crystal & symmetry & case & functional & remark & result & measured \\
\hline
BiO6RuSr2 & No. 14 & - & r²SCAN & without LO-TO splitting & highest phonon wavenumber at q = 0 (without LO–TO splitting) 660 cm^-1 & - \\
BaIn2P2 & No. 11 & - & r2SCAN+rVV10 & - & C11 80.6 GPa; C12 40.4 GPa; C13 27.4 GPa; C22 105 GPa; C23 15.1 GPa; C33 88.8 GPa & - \\
BeTe(110) deposited on ZnSnAs2(110), lattice match 4 & - & - & HSE06 & this method missed its lab check & valence band offset ΔEv (positive if lower in the substrate) -0.44 eV; conduction band offset ΔEc (positive if lower in the substrate) 1.28 eV & - \\
Nb2S11SeTa2 & No. 6 & - & rev-vdW-DF2 & - & power reflection coefficient at 589 nm 46.20 %; real part of the complex refractive index at 589 nm 4.466; absorption index k at 589 nm 1.824; real part of the complex refractive index at 193 nm 1.569; absorption index k at 193 nm 2.204 & - \\
amorphous germanium-antimony-selenium (18 at.% Ge, 42 at.% Sb and 40 at.% Se) & - & - & r2SCAN+rVV10 & a learned potential made the glass & volumetric mass density 5.382 g/cc; Young's modulus of elasticity 28.386 GPa; average atomic coordination 2.870; avg. bond length 2.653 Å; energy of formation from the elements -0.068 eV atom⁻¹ & - \\
Al7Mg (110) surface & No. 225 & outermost layer a half layer of Al, subsurface MgAl3 & r²SCAN & - & isotropic part of the surface stress tensor (positive for tension) 1.5 N/m & - \\
Cl8GeY2 & No. 12 & - & r2SCAN+rVV10 & - & m* of holes at 30° from the normal to (001) 2.3 m₀; effective hole mass parallel to b 2.3 m₀; hole mass mh at 10 degrees from [10−1] 8.8 m₀ & - \\
CsRb2AsF6 & P21/c & - & r²SCAN & - & occupation n_5p per Cs atom 5.9; centre of gravity of the occupied Cs 5p states with respect to the top of the valence band -7.17 eV; occupation n_4p per Rb atom 6.0; centre of gravity of the occupied Rb 4p states with respect to the top of the valence band -9.54 eV; occupation n_4s per As atom 1.8; centre of gravity of the occupied As 4s states with respect to the top of the valence band -7.22 eV & - \\
Au6In2Sb & No. 164 & - & r²SCAN & - & mean atomic volume 20.9 Å3/atom & - \\
C4H5N3O2 & P21/c & - & r2SCAN+rVV10 shifted to the HSE06 gap & - & long-wavelength limit of the optical refractive index n∞ 1.66; electronic contribution to the dielectric constant 2.76; real part of the complex refractive index at 589 nm 1.69; birefringence Δn at long wavelengths 0.348; birefringence (λ = 589 nm) 0.376; Abbe number 35 & - \\
Mo3Se8V & No. 187 & temp. 600 K & r2SCAN+rVV10 & - & median speed of heat-carrying phonons along the highest-κ direction 2.5 km s⁻¹; median phonon scattering time for heat-carrying modes in the direction of best heat conduction 12 ps & - \\
Co3Sn2Y & No. 191 & - & r²SCAN & - & magnetization M 0.00 Bohr magnetons per atom & - \\
NaCl-type strontium monoxide & - & uniaxially strained by -1.6% along [111] & r2SCAN+D4 & without LO-TO splitting & highest phonon wavenumber at q = 0 (without LO–TO splitting) 222 cm^-1 & unstrained SrO (Fm-3m): highest zone-centre phonon 224 cm⁻¹ \\
Bi2Ti4O11 & C2/c & carriers: electrons & HSE06 & - & HSE06 minimum direct CB1–CB2 splitting near the CBM 0.00 eV; smallest vertical energy difference, up to 5 eV, between the electron band and the next band near the conduction band edge in HSE06 0.00 eV & - \\
AcCsS2 & No. 166 & - & r2SCAN+rVV10 & - & bulk modulus 38 GPa & - \\
Mg4N24OP12Zn4 & No. 215 & - & HSE06 & - & calculated smallest direct band-gap energy Eg,dir 3.96 eV & - \\
BPd2 & No. 58 & - & SCAN+rVV10 & - & DOS near EF (about ±0.2 eV) 0.260 states/eV per atom & - \\
MgNiZr & No. 63 & - & r²SCAN & - & reflectance dip wavelength 400 nm; reflectance at the dip minimum 48 % & - \\
Sn(101)/Rb2PtCl6(111) interface & - & - & r2SCAN+rVV10 with HSE06 band edges & this method failed a lab check: a barrier's change between two metals on one substrate & n-type SBH 0.49 eV; p-type SBH 2.53 eV & - \\
Al4CaS7 & No. 31 & interstitial S & HSE06 & - & E(+2/0) - E_VBM 1.34 eV; E_CBM - E(+2/0) 3.18 eV; E(0/−2) - E_VBM 2.67 eV; E_CBM - E(0/−2) 1.85 eV & - \\
CoPt(101)/CrI3(0001) interface & - & - & r2SCAN+rVV10 with HSE06 band edges & this method failed a lab check: a barrier's change between two metals on one substrate & n-type SBH 0.51 eV; p-type SBH 0.97 eV & - \\
TmZn5 & No. 194 & - & r²SCAN & - & bulk resistivity times mean free path along the axis where the product is largest 27.3 ×10⁻¹⁶ Ω m² & - \\
Au3O6Sc & No. 2 & F atom occupying an O lattice site, 2i position, fractional coordinates 0.24, 0.69, 0.15 & r2SCAN with HSE06 band edges & further charges may be stable & E(+1/0) - E_VBM 1.36 eV; E_CBM - E(+1/0) 1.18 eV & - \\
C6H2B2Cl2S4 & P-1 & - & rVV10 & - & E_form -0.32 eV atom⁻¹ & - \\
AuHfZn2 & No. 123 & - & r²SCAN & - & quadrupole asymmetry parameter for hafnium 0.00; principal EFG component Vzz at the Zn site 4.09 ×10²¹ V/m²; quadrupole asymmetry parameter for zinc 0.01 & - \\
aluminium antimonide & No. 194 & - & OFR2 & - & DOS near EF (about ±0.4 eV) 0.375 states/eV per atom & - \\
L12 Ni3Pt & - & - & MEAM (force field) & - & softest optical mode frequency at q = 0 (negative if unstable) 161.1 cm^-1 & - \\
MnRh5Se8 & No. 216 & - & r²SCAN & - & bulk-to-shear modulus ratio 2.72; compressional wave velocity 4.45 km s⁻¹; transverse wave speed cT 2.21 km s⁻¹; average sound velocity 2.48 km s⁻¹; Debye characteristic temperature 271 K; minimum phonon thermal conductivity 0.66 W/m-K & - \\
AgN2P & No. 122 & holes & r2SCAN + spin-orbit coupling & - & Seebeck coefficient α for a doping density of 1e+18/cm³ at 600 K 761 uV/K; Seebeck coefficient α for a doping density of 1e+19/cm³ at 600 K 563 uV/K; Seebeck coefficient α for a doping density of 1e+20/cm³ at 600 K 368 uV/K; Seebeck coefficient α for a doping density of 1e+21/cm³ at 600 K 198 uV/K & - \\
3R-molybdenum(IV) selenide & - & Se antisite on the Mo site, in the growth environment that most promotes this defect & r2SCAN+rVV10 with HSE06 band edges & - & ΔHf (EF = E_VBM + Eg/2) 2.79 eV & - \\
Cu3Ga3Rh & No. 176 & - & r²SCAN & - & imaginary part of the interband dielectric function at 3 eV 16; imaginary part of the interband dielectric function at 5 eV 9.3 & - \\
As2Rb4Zn & No. 166 & - & GGA-PBEsol & - & softest optical mode frequency at q = 0 (negative if unstable) 31.13 cm^-1 & - \\